The electron affinity of the rubidium atom is 0.49 eV.

The electron affinity of potassium is 0.50 eV.

Cadmium has no positive electron affinity: its atomic anion is unbound.

Calcium has an electron affinity of 0.025 eV.